{"formula": "BaGdCuTe2Se", "sg": "Cmcm", "xc": "r2SCAN+rVV10", "antiferromagnetic transition temperature [K]": 1.3, "mean-field critical temperature [K]": 3.3, "Curie-Weiss temperature θCW [K]": -3.3, "energy width of the spin-wave spectrum [meV]": 0.25, "maximum magnon velocity [km s⁻¹]": 0.20}
{"formula": "βII-Li2MnSiO4", "experiment": "Néel temperature = 12 K (from the magnetic susceptibility, on a powder)", "xc": "r2SCAN+U", "antiferromagnetic transition temperature [K]": 7.4, "mean-field critical temperature [K]": 16, "Curie-Weiss temperature θCW [K]": -24, "energy width of the spin-wave spectrum [meV]": 2.0, "maximum magnon velocity [km s⁻¹]": 1.3}
{"formula": "Cl6 Na1 Os1 Tl1", "sg": "C2", "xc": "r2SCAN+rVV10", "antiferromagnetic transition temperature [K]": 20, "mean-field critical temperature [K]": 29, "Curie-Weiss temperature θCW [K]": -29, "energy width of the spin-wave spectrum [meV]": 8.1, "maximum magnon velocity [km s⁻¹]": 6.4, "lowest magnon velocity [km s⁻¹]": 2.1}
{"formula": "Br8 Fe2 Mg1", "sg": "C2/m", "xc": "r2SCAN+U+rVV10", "remark": "Some of its fitted couplings may be false, so none of these values can be relied on", "antiferromagnetic transition temperature [K]": 27, "mean-field critical temperature [K]": 47, "Curie-Weiss temperature θCW [K]": -73}
{"formula": "CoTiF6", "sg": "C2/m", "xc": "r2SCAN+U", "antiferromagnetic transition temperature [K]": 4.8, "mean-field critical temperature [K]": 6.2, "Curie-Weiss temperature θCW [K]": -6.6, "energy width of the spin-wave spectrum [meV]": 1.1, "maximum magnon velocity [km s⁻¹]": 0.78, "lowest magnon velocity [km s⁻¹]": 0.60}
{"formula": "Ni2 O8 Pd3", "sg": "C2/m", "xc": "r2SCAN+U", "antiferromagnetic transition temperature [K]": 31, "mean-field critical temperature [K]": 52, "Curie-Weiss temperature θCW [K]": -49, "energy width of the spin-wave spectrum [meV]": 14, "maximum magnon velocity [km s⁻¹]": 5.1, "lowest magnon velocity [km s⁻¹]": 3.4}
{"formula": "Li5OsO6", "sg": "C2/m", "experiment": "Néel temperature = 40 K, Curie-Weiss temperature = -34 K", "xc": "r2SCAN", "antiferromagnetic transition temperature [K]": 52, "mean-field critical temperature [K]": 83, "Curie-Weiss temperature θCW [K]": 69, "energy width of the spin-wave spectrum [meV]": 74, "maximum magnon velocity [km s⁻¹]": 7.1, "lowest magnon velocity [km s⁻¹]": 1.0}
{"formula": "Ag1 Cu1 Fe1 O4", "sg": "C2/m", "xc": "r2SCAN", "antiferromagnetic transition temperature [K]": 223, "mean-field critical temperature [K]": 705, "Curie-Weiss temperature θCW [K]": -642, "energy width of the spin-wave spectrum [meV]": 100, "maximum magnon velocity [km s⁻¹]": 43}